formula; symmetry; system; functional; remark; result; measured
Sr3In2As4; C2/c; -; r2SCAN+rVV10; -; m_e* 0.20 m_0; -
HfI4; C2/c; Cu interstitial defect; r2SCAN+rVV10 with HSE06 band edges; -; "ZPL energy for hole capture by the 0 charge state 2.17 eV; Franck–Condon shift for hole capture at charge 0 0.50 eV; mean phonon energy ħω for hole capture at q = 0 14 meV; HR factor S, lower limit (h⁺ capture, charge state 0) 36.3; classical hole capture barrier (q = 0) 1.42 eV; vertical emission energy for radiative hole capture by the 0 state 1.68 eV"; -
SrSe4Br6; P-1; -; r2SCAN+rVV10; -; m_e* 1.20 m_0; -
ordered K3Au2Br0.5Cl0.5; I4/mmm; -; r2SCAN; doubtful; "mean electronic dielectric constant ε_∞ 4.812; mean long-wavelength refractive index 2.194"; -
C6H14CuN2O6; P21; -; r2SCAN+rVV10; -; "K/G 1.95; speed of longitudinal sound waves 4.30 km s⁻¹; shear wave velocity 2.37 km s⁻¹; mean sound speed 2.64 km s⁻¹; T_D 391 K; minimum lattice thermal conductivity 1.2 W m⁻¹ K⁻¹"; -
amorphous Si66B19Zr15 oxide; -; -; r2SCAN with HSE06's shift; a learned potential made the glass; "theoretical band gap energy by the Tauc method 5.87 eV; index of refraction at 633 nm 1.581"; -
Cs2Li2BaBr6; C2/m; -; r2SCAN+rVV10; -; "m*_h,b 1.3 m_0; hole effective mass at 12° from the c axis 6.1 m_0"; -
cerussite (PbCO3); Pnma; N on O's site, site 4c at 0.1 0.25 0.59; r2SCAN with HSE06 band edges; -; "number of unpaired spins in charge state +1 0.00; number of unpaired spins in charge state 0 1; number of unpaired spins in charge state -1 0.00"; -
NbAu2; P6/mmm; -; PBEsol+SOC; -; average volume per atom 16.7 Å³ per atom; volume 16.89 Å³/atom (diffraction)
Mn4Al; I4/m; -; r2SCAN-L; doubtful: it includes the strain energy of another functional's geometry; formation energy per atom -0.04 eV/atom; -
La3AuGa3Ge2; P-62m; -; r2SCAN; -; g(E_F) 0.49 per eV per atom; -
Ta2Mo; I4/mmm; -; r2SCAN; -; "shear modulus of elasticity 58 GPa; modulus of elasticity 159 GPa"; -
ordered Na0.75Li0.25O; Cm; -; PBEsol; -; formation energy per atom -1.14 eV/atom; -
Ti8CN6; Fm-3m; -; r2SCAN with the coupling to phonons; -; electronic specific heat coefficient γ calculated with r2SCAN 23.03 mJ/(mol K²); -
YOS; Cmce; -; r2SCAN; -; "ω_max 572 cm^-1; mean phonon frequency 278 cm^-1; T_D derived from the average phonon frequency 533 K; largest gap in the phonon spectrum 32 cm^-1; ZPE 51.7 meV atom⁻¹; heat capacity per unit mass at constant volume and 298 K 0.461 J/(g K)"; -
BaNb2F6; P-31m; -; PBEsol+DMFT; -; "maximum dynamically screened moment of a d shell in the paramagnetic state 0.045 μB; maximum instantaneous local moment of a d shell 1.478 μB"; -
NiZnGeO4; Cmcm; F atom occupying an O lattice site (3-fold site), doped with 12.5% fluorine; r2SCAN; not the ground state; "a-axis length 5.538 Å; cell length b 9.029 Å; cell length c 6.160 Å; doped-site bond distance d_avg, averaged over the 3 nearest neighbours 2.061 Å; volume change per atom 2.282 %"; -
Mn5HgS4Se2; P3m1; -; SevenNet-0 (machine-learned potential); -; average volume per atom 24.5 Å³ per atom; -
Tb3Cu4Ge4; Immm; -; r2SCAN; -; "wavelength of the reflectance dip 540 nm; R at the reflectance dip 43 %"; -
Sn2PtTe6; P-3m1; -1.2% biaxial strain parallel to (10-10); r2SCAN+rVV10; doubtful; elastic strain energy 1.615 meV atom⁻¹; -
Al5MoRh4; P4/mmm; -; LDA (VWN); -; magnetization M 0.00 μB/atom; -
Rb2Ge2S5; C2/c; -; r2SCAN+rVV10; -; "E_hull 0.0 meV atom⁻¹; cohesive energy 3.72 eV/atom; D_calc 3.09 g/cm3"; Rb2Ge2S5 (monoclinic): density 3.11 g/cm³ (calculated from lattice parameters, X-ray)
VRuRh4; Cmmm; -; r2SCAN; -; "Ru quadrupolar coupling magnitude 32.9 MHz; highest pure quadrupole resonance frequency of ruthenium 9.73 MHz"; -
Zn5In2S8; I-4m2; -; Boltzmann equation in r2SCAN; -; "Wigner coherence term as a fraction of the total lattice thermal conductivity at 300 K (r2SCAN, Boltzmann transport) 1.61 %; max-to-min anisotropy ratio of the phonon thermal conductivity at 300 K from r²SCAN BTE calculations 1.07; r2SCAN BTE phonon thermal conductivity κ_ph in the direction of poorest heat conduction at 300 K 9.69 W m⁻¹ K⁻¹; mean fractional phonon linewidth at T = 300 K from r²SCAN Boltzmann transport calculations 1.58 %; isotropic average of the lattice thermal conductivity at 300 K at the r2SCAN level 9.93 W m⁻¹ K⁻¹"; -